Task: estimate the r²SCAN result for triclinic KNa3Pd10P20 in P-1, #2.
Answer: density ρ 5.02 g/cm^3, E_compound − E_competing phases 36 meV per atom and cohesive energy per atom 3.81 eV/atom

Q: What does r2SCAN+rVV10 give for CaYCuTe3 in P21/m (at 300 K)?
A: The cubic anharmonicity of the forces at classical thermal amplitudes as a percentage of the harmonic term is 22, the 100 × τ_4ph⁻¹/τ_total⁻¹ for heat-carrying modes is 16 and the percentage contribution of tunneling to thermal conductivity is 12.

Task: estimate the HSE06 result for Ga in place of Ge or Si at the interface of Ge on Si(111) (1.95×10¹⁴ per cm²).
Answer: segregation energy relative to bulk silicon -0.53 eV, segregation energy relative to bulk germanium 0.08 eV and solute energy difference (germanium interior minus silicon interior) -0.61 eV

Task: estimate the r2SCAN+rVV10 result for K2TeSe in Pnma.
Answer: cell volume per atom 33.8 A^3/atom

Task: estimate the PBEsol+DMFT result for LuMn2Si2 in I4/mmm.
Answer: largest screened d-shell local moment in the paramagnetic phase 1.721 μ_B and largest instantaneous d-electron local moment 2.476 μ_B

Task: estimate the r2SCAN+rVV10 result for monoclinic TlGa2(BO3)3 in Cc, #9.
Answer: enthalpy of formation -2.14 eV/atom

Task: estimate the Tersoff (force field) result for monoclinic ordered Ge0.75Si0.25 in P2_1/m, #11 (biaxial ε∥ = +2%, (001) plane).
Answer: strain energy per atom 9.396 meV per atom and half-trace of the in-plane stress tensor (compression negative) 3.349 GPa

Q: What does r²SCAN give for rhombohedral Pt2CuGe4 in R-3m, #166?
A: The interband ε2 at 0.5 eV is 76, the interband ε2 at 0.75 eV is 52, the interband ε2 at 1 eV is 44, the interband ε2 at 1.25 eV is 42, the interband ε2 at 1.5 eV is 28 and the interband ε2 at 2 eV is 16.

Q: What does MACE-MPA-0 (machine-learned potential) give for monoclinic Mg2CdHgS3Se in Pm, #6?
A: The shear modulus (VRH average) is 15.22 GPa, the Young's modulus (Voigt–Reuss–Hill average) is 41.35 GPa, the VRH Poisson's ratio is 0.359, the polycrystalline longitudinal sound velocity is 4.003 km s⁻¹, the polycrystalline transverse sound velocity is 1.879 km s⁻¹ and the ΘD (elastic) is 213.0 K.

Task: estimate the an independent-particle absorption spectrum (r2SCAN, shifted to HSE06's gap) result for inverse spinel zinc orthostannate in Imma, #74 (gap: HSE06, wavelength: 589, thickness: 500).
Answer: calculated blueshift of the optical absorption onset from the electronic band gap 1.03 eV, refractive index at a wavelength of 589 nm 1.97 and birefringence Δn at 589 nm 0.036
As measured, Zn2SnO4 (Fd-3m) has a refractive index of 2.

Task: estimate the r²SCAN result for hexagonal V4GeC2P in P-6m2, #187.
Answer: optical absorption per unit volume of a small spherical particle in water between 400 and 700 nm 14 μm²/μm³ and optical absorption per unit volume of a small spherical particle in water between 700 and 1350 nm 4.6 μm²/μm³

Task: estimate the r²SCAN result for monoclinic Sr2Cu2HfS5 in C2/m, #12.
Answer: stiffness matrix element C46 8.5 GPa

Task: estimate the HSE06 result for antimony at the tin position (SbSn) in monoclinic TiSnO3 in P2_1/m, #11 (remark: further charges may be stable).
Answer: (+/0) thermodynamic transition level above the valence band edge 2.17 eV, (+/0) thermodynamic transition level below the conduction band edge 0.92 eV, (0/3-) thermodynamic transition level above the valence band edge 2.84 eV and (0/3-) thermodynamic transition level below the conduction band edge 0.25 eV

Q: What does PBEsol give for monoclinic Ag4CaBi2 in C2/m, #12?
A: The cell volume per atom is 22.3 A^3/atom.

Q: What does r²SCAN give for tetragonal Nb8PdSi2Sb4 in I-42m, #121?
A: The D(EF) is 0.52 per eV per atom.

Task: estimate the r²SCAN result for Mg3ZnO4 in P-43m.
Answer: electron–LO-phonon coupling constant αe 1.20, electron polaron binding energy 100 meV, electron polaron mass 0.41 mₑ, Fröhlich electron-phonon coupling parameter for holes 4.12, polaron binding energy Ep (holes) 359 meV and hole-polaron mass m_pol 12 mₑ

Task: estimate the r²SCAN result for IrPd4Pt19Cu8 in Cmmm.
Answer: density ρ 17.46 g/cm^3, E_compound − E_competing phases 9 meV per atom, cohesive energy per atom 5.20 eV/atom and density of states at the Fermi level 0.79 per eV per atom

Q: What does HSE06 give for tetragonal CaSnTe2 in P4/mmm, #123?
A: The calculated smallest direct gap is 0.51 eV and the calculated SOC-corrected band gap is 0.26 eV.

Q: What does r²SCAN give for monoclinic Sr2PdAg in P2_1/m, #11?
A: The stiffness matrix element C44 is 22.8 GPa, the stiffness matrix element C55 is 16.5 GPa, the stiffness matrix element C66 is 23.8 GPa, the stiffness matrix element C15 is -0.9 GPa, the stiffness matrix element C25 is -0.3 GPa and the stiffness matrix element C35 is 0.7 GPa.

Q: What does r2SCAN+rVV10 give for rhombohedral Y8As3PTe3 in R-3m, #166?
A: The cell volume per atom is 27.5 A^3/atom.

Task: estimate the HSEsol result for trigonal Sr5Nb4O15 in P-3c1, #165.
Answer: calculated smallest direct gap 4.51 eV
As measured, it has a band gap of 4.04 eV (powder, diffuse reflectance onset).

Task: estimate the r²SCAN result for Sr2LaCu3O7 in Pmmm.
Answer: stiffness matrix element C44 57.3 GPa, stiffness matrix element C55 26.6 GPa and stiffness matrix element C66 75.9 GPa

Task: estimate the r²SCAN result for Zr2Cu5Zn5 in Pmmm.
Answer: plasma frequency ωp 4.21 eV, Fermi-surface rms average of vF 5.42 ×10⁵ m/s, ρ0λ product 15.9 ×10⁻¹⁶ Ω m², lowest plasma frequency ωp 3.55 eV, maximum plasma frequency 5.02 eV and ρ0λ along the best axis 11.6 ×10⁻¹⁶ Ω m²

Q: What does rVV10 give for AlPGeS in P3m1 (on the lattice of AlPSiS)?
A: The lowest optical-branch frequency at the BZ center (negative for an imaginary mode) is 77.98 1/cm.